GFN1-xTB (tight binding) run on In5N4Sb in I-4 finished: volume = 18.9 Å³/atom
MS-B86bl run on rocksalt cadmium(II) telluride in Fm-3m, +0.75% biaxial strain in the (110) plane finished: volume = 28.2 Å³/atom; vs measured: unstrained CdTe (F-43m): volume = 34.01 Å³/atom (diffraction)
EAM (force field) run on Ti-Mo compound TiMo in Pmma, 2 + 2 superlattice (remark: doubtful: it relaxed to a cell whose proportions differ from the given one's by over 8%) finished: volume = 17.4 Å³/atom
DFT (r2SCAN) run on CuAg2Zn6 in C2/c finished: volume = 14.9 Å³/atom
DFT (r2SCAN) run on Ni8B3C in P422, +1.2% biaxial strain in the (110) plane finished: volume = 8.6 Å³/atom
DFT (LDA) run on scandium zinc gallium selenide (ScZn3GaSe6) in R3m finished: volume = 22.5 Å³/atom
DFT (r2SCAN) run on Ta-Nb-Mo compound TaNb2Mo in P4/mmm finished: volume = 17.3 Å³/atom
DFT (r2SCAN) run on MnPd8Sn2 in Immm finished: volume = 16.4 Å³/atom
r2SCAN+rVV10 run on copper tungsten telluride (Cu2WTe4) in I-42m finished: volume = 27.8 Å³/atom
MS0 run on rhombohedral perovskite potassium metaniobate, +0.8% biaxial strain in the (11-20) plane finished: volume = 13.4 Å³/atom; vs measured: unstrained KNbO3 (P4mm): volume = 12.98 Å³/atom (diffraction)
DFT (r2SCAN) run on Ga3Al3As2Sb4 in P3m1, -2.4% biaxial strain in the (10-10) plane finished: volume = 26.3 Å³/atom
r2SCAN+rVV10 run on Ra6Po5 in C2/m finished: volume = 53.3 Å³/atom
MACE-MPA-0 (machine-learned potential) run on niobium phosphide (Nb4P5) in I4/m finished: volume = 16.7 Å³/atom
WC run on BaTiAs2 in P63/mmc finished: volume = 23.8 Å³/atom
DFT (r2SCAN) run on iron gallium silicide (Fe5Ga2Si) in I4/mmm finished: volume = 12.2 Å³/atom
DFT (r2SCAN) run on Nb-Rh-Ir compound Nb4RhIr3 in Pmmm finished: volume = 15.8 Å³/atom
r2SCAN+rVV10 run on (C6H18N2)Cl2 in P-1 finished: volume = 8.4 Å³/atom; vs measured: volume = 9.35 Å³/atom (293 K, diffraction)
HSEsol run on hexagonal dipalladium silicide finished: volume = 13.7 Å³/atom; vs measured: volume = 13.94 Å³/atom (diffraction)
r2SCAN+rVV10 run on (NH4)2Zn2P6O18·8H2O in P-1 finished: volume = 9.3 Å³/atom; vs measured: volume = 9.66 Å³/atom (diffraction)
DFT (r2SCAN) run on calcite CaCO3 in R-3c, at 7.5 GPa finished: volume = 11.4 Å³/atom; vs measured: CaCO3 (R-3c) at ambient pressure: volume = 12.26 Å³/atom (diffraction)
optB88-vdW run on spinel Sn3N4 in Fd-3m finished: volume = 13.6 Å³/atom
DFT (PBEsol) run on titanium bismuth arsenide (Ti2BiAs) in R-3m finished: volume = 19.6 Å³/atom
DFT (r2SCAN) run on titanium indium nitride (Ti3InN) in C2/m finished: volume = 15.0 Å³/atom
DFT (r2SCAN) run on La-Ga-Al compound LaGaAl in P-6m2 finished: volume = 24.7 Å³/atom
DFT (r2SCAN) run on RbAs4F13 in I-4 finished: volume = 16.1 Å³/atom
DFT (PBEsol) run on ordered Mg0.25Cd0.75Se in C2/m, +2% uniaxial strain along [100] finished: volume = 22.1 Å³/atom
DFT (r2SCAN) run on Sc-Ti-Ir compound ScTi3Ir4 in P4/mmm finished: volume = 15.3 Å³/atom
DFT (r2SCAN) run on Zr4NbC5 in I4/mmm finished: volume = 12.7 Å³/atom
DFT (r2SCAN) run on La-Rh-Au compound La2Rh2Au in Cmmm finished: volume = 23.2 Å³/atom
DFT (r2SCAN) run on TaNb14Fe in P4/mmm finished: volume = 17.6 Å³/atom
DFT (r2SCAN) run on Sc5Ni4Cu in P4/mmm finished: volume = 15.8 Å³/atom
DFT (r2SCAN) run on scandium manganese nickel phosphide (ScMnNiP2) in I-4m2 finished: volume = 13.6 Å³/atom